First-principles data

At the PBE level, Ga<sub>5</sub>Ca (F-43m, no. 216) shows a lattice constant a of 7.908 Å, a density of 5.221 g/cm³ and a mean distance to the nearest neighbour of 2.947 Å.

At the r2SCAN level, ReNaO<sub>3</sub> (P2<sub>1</sub>/c, no. 14) shows a density of 7.81 g/cm³, an energy above competing phases of 51 meV/atom, a cohesive energy of 5.25 eV/atom and a states at Fermi level of 0.28 per eV per atom.

At the HSE06 level, Na2PdTe (P-3m1) shows a computed least direct gap of 1.12 eV.

At the PBEsol level, rock-salt BaSe (Fm-3m) (at 3 GPa) shows an elastic constant C44 of 13.82 GPa, a Poisson's ratio (Hill average) of 0.298, a longitudinal speed of sound in a polycrystal of 3.988 km/s, a transverse speed of sound in a polycrystal of 2.141 km/s and an elastic Debye temperature of 222.1 K.

At the a fit to the RPA's screening (on r2SCAN's bands) level, YRbTe<sub>4</sub> (P4/nbm, no. 125) shows an inverse range of the screening of 1.15 Å⁻¹.

According to r2SCAN, BaSrS2 (R-3m) (temperature: 300, carriers: electrons, doping: 19) has a mobility of electrons at 300 K by AMSET along the second-best axis of 28 cm²/(V s), a share of polar phonons in the pure crystal's scattering of electrons at 300 K of 98 %, a rate at which polar phonons scatter electrons in the pure crystal at 300 K of 142.7 per ps, a mobility with 10¹⁹ electrons per cm³ at 300 K by AMSET of 57 cm²/(V s), a conductivity with 10¹⁹ electrons per cm³ at 300 K by AMSET of 91 S/cm and a peak figure of merit with electrons at 300 K for an assumed lattice of 0.38.

At the Boltzmann equation in r2SCAN level, layered RhLiO<sub>2</sub> (temperature: 300) shows a mean lattice thermal conductivity in r2SCAN at 300 K of 6.3 W/(m K), a lattice thermal conductivity in its worst direction at 300 K by the Boltzmann equation in r2SCAN of 2.79 W/(m K), a ratio of the best direction's lattice thermal conductivity to the worst's at 300 K by the Boltzmann equation in r2SCAN of 2.90, a mean width of the phonons, as a share of their frequency, at 300 K by the Boltzmann equation in r2SCAN of 6.1 % and a share of the lattice thermal conductivity that is tunnelling between modes at 300 K by the Boltzmann equation in r2SCAN of 5 %.

According to LDA, AlGa<sub>2</sub>N<sub>3</sub> (I-4m2, no. 119) has an electron effective mass of 0.23 m_e.

According to r2SCAN, NaBC<sub>5</sub> (Pm, no. 6) has a Young's modulus of 193 GPa.

At the LDA level, NbO<sub>2</sub> (P4<sub>2</sub>/mnm, no. 136) (at the lattice parameters of RuO<sub>2</sub>) shows a lowest optical phonon at the zone centre (negative if imaginary) of -169.8 cm⁻¹.

At the PBEsol level, Pt<sub>5</sub>YP (P4/mmm, no. 123) shows a resistivity at 300 K of a square wire 8 nm wide of 48.1 μΩ cm.

According to r2SCAN, ZrO<sub>5</sub>S (P4/nmm, no. 129) has a volume of 12.9 Å³/atom.

According to r2SCAN, LaBiSe3 (Pnma) has a magnetic moment of 0.00 μB/atom.

According to LDA, AcTe<sub>3</sub>S (P4/nmm, no. 129) has a volume of 29.5 Å³/atom.

At the HSE06+D3(BJ) level, wurtzite InN (P63mc) (at 5 GPa) shows a computed band gap of 0.89 eV. In experiments on InN (P63mc) at ambient pressure, the band gap is 0.7 eV (approximate).

According to r2SCAN, Gd2O2(SeO4) (I-42m) has a density of 6.44 g/cm³ and a cohesive energy of 5.51 eV/atom.

According to MEAM (force field), hcp Y (P63/mmc) (+1.5% biaxial strain in the (0001) plane) has a volume of 33.8 Å³/atom. Measurements on unstrained Y (P63/mmc) find a volume of 33.79 Å³/atom (diffraction).

According to PBEsol on HSE06 bands + spin-orbit coupling, Na<sub>2</sub>Te (Fm-3m, no. 225) has an electron mobility at 300 K (mean over directions) of 132.2 cm²/(V s).

At the r2SCAN level, Y<sub>3</sub>LuTe<sub>4</sub> (Pm-3m, no. 221) shows a least plasma energy over polarisations of 5.75 eV, a share of sunlight that a flat surface absorbs of 41 %, a plasmonic quality −ε1/ε2 at 633 nm of 0.90, a reflectance at 633 nm of 52 % and a transmittance of daylight through a film 10 nm thick of 76 %.

At the AM05 level, Zr<sub>2</sub>MgN<sub>3</sub>Cl (P4/mmm, no. 123) shows a shear modulus (Hill average) of 72.66 GPa, a Young's modulus (Hill average) of 189.9 GPa, an elastic constant C11 of 374.7 GPa, an elastic constant C12 of 84.92 GPa, an elastic constant C13 of 51.26 GPa and an elastic constant C33 of 351.3 GPa.

According to r2SCAN+rVV10, Sr2HfS4 (I4/mmm) has a magnetic moment of 0.00 μB/atom.

According to r2SCAN+U, VCaO<sub>3</sub> (C2/c, no. 15) has a volume of 10.8 Å³/atom.

At the HSE06@PBE level, ZrSiC<sub>2</sub> (P6<sub>3</sub>mc, no. 186) shows a computed band gap of 1.08 eV.

At the r2SCAN+rVV10 level, BiNiNbO5 (Pm) shows a density of 6.67 g/cm³, an energy above competing phases of 188 meV/atom and a cohesive energy of 5.44 eV/atom.